intermetallic MoRhCoCu in F-43m by r²SCAN-L (remark: not the ground state) → net magnetic moment μ 0.29 Bohr magnetons per atom
cubic Laves phase GdNi2 by r²SCAN → net magnetic moment μ 2.35 Bohr magnetons per atom; vs lab value: saturation moment per atom 2.37 μB (cubic Laves, 4.2 K)
iron technetium fluoride FeTc2F8 in P-1 by r²SCAN+U → net magnetic moment μ 0.00 Bohr magnetons per atom
ordered W0.5Mo0.5B4 in P-6m2 by r²SCAN → net magnetic moment μ 0.00 Bohr magnetons per atom
potassium thallium uranium chloride KTl2UCl6 in C2/m by r²SCAN+U → net magnetic moment μ 0.30 Bohr magnetons per atom
MnMoTeO6 in P21212 by r²SCAN+U+rVV10 → net magnetic moment μ 0.00 Bohr magnetons per atom
cubic PbMn7O12 by r²SCAN → net magnetic moment μ 1.35 Bohr magnetons per atom
intermetallic CoPt2Ni3 in Pmmm, at 4 gigapascals by r²SCAN (remark: doubtful: two programs disagree under PBEsol) → net magnetic moment μ 0.86 Bohr magnetons per atom
barium strontium oxide BaSr2O3 in P-3m1 by r²SCAN0 → net magnetic moment μ 0.00 Bohr magnetons per atom
UCu2Si2 in I4/mmm by rVV10 → net magnetic moment μ 0.00 Bohr magnetons per atom; vs lab value: net moment 0.35 μB/atom (at 2 K, by magnetisation measurements, on a single crystal)
Ba4Fe4O11 in Amm2 by r²SCAN → net magnetic moment μ 0.00 Bohr magnetons per atom
Sc4CuC2 in Cmcm by r²SCAN → net magnetic moment μ 0.00 Bohr magnetons per atom
cobalt indium nitride Co6InN3 in Pmmm by r²SCAN → net magnetic moment μ 0.23 Bohr magnetons per atom
NbSbF10 in P-1 by r²SCAN+rVV10 → net magnetic moment μ 0.00 Bohr magnetons per atom
Bi2Ti4O11 in C2/c by r²SCAN+U → net magnetic moment μ 0.00 Bohr magnetons per atom
BaCaMgWN4 in I-4 by r²SCAN → net magnetic moment μ 0.00 Bohr magnetons per atom